GaSe (C2/m, #12); HSE06+D3; calculated E$_g$^dir 2.08 eV; mass density 5.24 g cm⁻³; E$_{compound}$ − E$_{competing}$ phases 15 meV atom⁻¹; vs lab value: GaSe (phase not stated): density = 5.03 g/cm³ (298 K); GaSe (ε, P-6m2): smallest direct gap = 2.13 eV (single crystal, 4.2 K, magneto-optical absorption)
NaBiTc$_2$O$_6$ (R3, #146); DFT-HSE06; calculated E$_g$^dir 2.34 eV
BaFeH$_8$ (P$\bar{4}$, #81); DFT-r2SCAN; calculated E$_g$^dir 2.15 eV
matlockite PbClF; DFT-HSE06; calculated E$_g$^dir 4.63 eV; vs lab value: band gap = 5.2 eV (single crystal, reflection spectroscopy)
BaPbCl$_4$ (Pmc2$_1$, #26); DFT-HSE06; calculated E$_g$^dir 4.91 eV; calculated band gap with SOC 4.16 eV
SrLu$_2$O$_4$ (Cmcm, #63); r2SCANh; calculated E$_g$^dir 4.53 eV; mass density 8.47 g cm⁻³; E$_{compound}$ − E$_{competing}$ phases 35 meV atom⁻¹
CuSeCl7 (P1); r2SCAN+rVV10; calculated E$_g$^dir 0.83 eV
Cs$_2$RbAg$_3$P$_2$ (R$\bar{3}$m, #166); DFT-HSE06; calculated E$_g$^dir 2.18 eV
Sr7S2Br10 (Pm); DFT-HSE06; calculated E$_g$^dir 3.61 eV
TlO (R$\bar{3}$m, #166); DFT-HSE06; calculated E$_g$^dir 0.98 eV
Cs2SeO3 (P-3m1); r2SCAN+rVV10; calculated E$_g$^dir 4.67 eV
Y$_2$GeI$_2$ (P$\bar{3}$m1, #164); DFT-PBE; calculated E$_g$^dir 0.56 eV
Sr3Pb5TeBr14 (Pm); HSE06+D3; calculated E$_g$^dir 2.64 eV; mass density 6.03 g cm⁻³; E$_{compound}$ − E$_{competing}$ phases 38 meV atom⁻¹
LiAl(CN$_2$)$_2$ (C2/m, #12); DFT-r2SCAN; calculated E$_g$^dir 4.21 eV
quartz (SiO$_2$) (P3$_2$21, #154); DFT-r2SCAN; calculated E$_g$^dir 6.89 eV; vs lab value: SiO2 (P42/mnm): optical gap = 8.75 eV (single crystal, 290 K, optical absorption threshold)
Lu$_2$AgCuSe$_4$ (P2/m, #10); DFT-r2SCAN; calculated E$_g$^dir 1.54 eV
NaSrSb (F$\bar{4}$3m, #216); DFT-HSE06; calculated E$_g$^dir 2.24 eV
CsLa$_2$CuSe$_4$ (Cmcm, #63); DFT-HSE06; calculated E$_g$^dir 1.91 eV
Fe$_2$SeS$_3$ (R$\bar{3}$, #148); DFT-HSE06; calculated E$_g$^dir 1.84 eV
LiSi2As3 (Cc); DFT-HSE06; calculated E$_g$^dir 1.45 eV
LiBO$_2$ (Pmc2$_1$, #26); DFT-HSE06; calculated E$_g$^dir 8.40 eV; vs lab value: LiBO2 (P21/c): optical gap = 7.56 eV (vacuum-UV transmission cutoff)
Ca$_2$CdAs$_2$ (Cmc2$_1$, #36); DFT-HSE06; calculated E$_g$^dir 1.63 eV; vs lab value: band gap = 1.0 eV (UV/vis absorption)
Sb2Te2Se (R-3m); DFT-HSE06; calculated E$_g$^dir 0.16 eV; vs lab value: Sb2Te2Se (alloy, R-3m): band gap = 0.38 eV (4.2 K, infrared transmission)
CuVO$_3$ (R3c, #161); DFT-HSE06; calculated E$_g$^dir 1.42 eV
GeSiO$_4$ (I$\bar{4}$, #82); DFT-PBEsol; calculated E$_g$^dir 4.82 eV
NaMn$_2$CuAs$_2$ (Amm2, #38); DFT-r2SCAN; calculated E$_g$^dir 0.88 eV
Ba$_2$ScSbO$_6$ (Fm$\bar{3}$m, #225); DFT-PBE; calculated E$_g$^dir 3.30 eV; vs lab value: band gap = 4.2 eV (powder, diffuse reflectance)
B1 BeO; DFT-HSE06; calculated E$_g$^dir 10.83 eV; mass density 3.54 g cm⁻³; vs lab value: BeO (P63mc): band gap = 10.59 eV (ground-state structure, not zinc-blende), density = 3000 kg/m³ (300 K)
Y2Mg7S10 (C2/m); DFT-HSE06; calculated E$_g$^dir 3.40 eV; E$_{compound}$ − E$_{competing}$ phases 29 meV atom⁻¹
RbAuS (Cmcm, #63); DFT-HSE06; calculated E$_g$^dir 3.15 eV
KBr$_2$F (P4/mmm, #123); DFT-HSE06; calculated E$_g$^dir 2.64 eV
TlI$_3$ (C2/m, #12); DFT-HSE06; calculated E$_g$^dir 1.61 eV